DFT results

According to HSE06+D3, CaAgSeBr (space group R-3m) has a volume per atom of 26.8 A^3/atom. According to r²SCAN+D3(BJ), MgZn3Se2Te2 (space group P3m1, No. 156) (-2.4% biaxial strain in the (0001) plane) has a volume per atom of 25.4 A^3/atom. At the r2SCAN meta-GGA level, Y2Sc3Ga4 (space group P21/c, No. 14) shows a volume per atom of 21.9 A^3/atom. Measurements on unstrained HBr (Cmc21) find a volume of 23.36 Å³/atom (diffraction). According to rev-vdW-DF2, hydrogen bromide phase III (space group Cmc21, No. 36) (-2.4% biaxial strain in the (001) plane) has a volume per atom of 21.2 A^3/atom.